DFT results

| Formula | Space group | System | Method | Remark | Result | observed |
|---|---|---|---|---|---|---|
| SrZn2Sb2 | P-3m1 | on the lattice of CaZn2Sb2 | PW91 | doubtful | density of states within about 0.2 eV of the Fermi level 0.041 states/eV per atom | - |
| InGaSbP3 | P3m1, #156 | - | DFT-PBEsol | - | density of states within about 0.2 eV of the Fermi level 0.159 states/eV per atom | - |
| Nb2BAs | P63/mmc | - | PW91 | - | density of states within about 0.2 eV of the Fermi level 0.294 states/eV per atom | - |
| Hf2VN3 | P-3m1 | on the lattice of Hf2ZrN3 | WC | - | density of states within about 0.2 eV of the Fermi level 0.533 states/eV per atom | - |
| TaNbSi | P3m1, #156 | - | DFT-PBEsol | - | density of states within about 0.2 eV of the Fermi level 0.485 states/eV per atom; mean Fermi velocity 5.387 10⁵ m/s; shear modulus (Hill average) 38.64 GPa; Young's modulus (Hill average) 107.8 GPa; elastic constant C11 217.7 GPa; elastic constant C12 123.6 GPa | - |
| IrO2 (iridium oxide) | - | free-standing 2D crystal, two layers, parallel, O over a deeper O | DFT-PBEsol | - | density of states within about 0.2 eV of the Fermi level 0.857 states/eV per atom | - |
| TiMoSi2 | Pmm2, #25 | +1.5% biaxial strain in the (001) plane | DFT (LDA) | - | density of states within about 0.2 eV of the Fermi level 0.460 states/eV per atom; mean Fermi velocity 5.315 10⁵ m/s; energy relative to the unstrained cell 6.309 meV/atom; mean in-plane stress, positive in tension 4.911 GPa | - |
| Au (gold) | Fm-3m, #225 | -1% biaxial strain in the (001) plane | DFT-PBEsol | - | density of states within about 0.2 eV of the Fermi level 0.284 states/eV per atom; mean Fermi velocity 13.38 10⁵ m/s; Drude plasma energy (mean over directions) 8.926 eV; Drude plasma energy (in the basal plane) 8.913 eV; Drude plasma energy (along c) 8.953 eV; resistivity times mean free path, ρλ (mean over directions) 8.368 10⁻¹⁶ Ω m² | unstrained Au (Fm-3m): plasma energy = 9.1 eV (Drude plasma energy), plasma energy = 9.03 eV (Drude fit by eye to infrared optical constants) |
| TiZr2NbN4 | P-6m2, #187 | - | DFT-PBEsol | - | density of states within about 0.2 eV of the Fermi level 0.406 states/eV per atom; shear modulus (Hill average) 153.3 GPa; Young's modulus (Hill average) 390.0 GPa; elastic constant C11 518.1 GPa; elastic constant C12 168.9 GPa; elastic constant C13 152.8 GPa | - |
| Hf3SiN4 | Pm-3m, #221 | - | LDA (VWN) | - | density of states within about 0.2 eV of the Fermi level 0.284 states/eV per atom | - |
| TiBiO3 | Pm-3m | - | PW91 | - | density of states within about 0.2 eV of the Fermi level 0.508 states/eV per atom; largest spin moment on one atom 0.000 μB | - |
| rock-salt niobium carbide | - | (0 0 1) facet, 6.7 Å film | DFT-r2SCAN | - | density of states within about 0.2 eV of the Fermi level 0.369 states/eV per atom | - |